Calculated properties

a Pourbaix diagram (r2SCAN+rVV10, with tabulated energies of ions and oxides) gives HgIn2S4 (space group Fd-3m) a largest share of its atoms other than O and H that dissolve or leave as gas at pH 1 from −0.7 to 0.7 V of 100 %, a volume of the solids with oxygen that it turns into where it is least stable at pH 1 from −0.7 to 0.7 V, over its own of 0.0 and a largest driving force to decompose in water at pH 1 from −0.7 to 0.7 V of 1.83 eV per atom.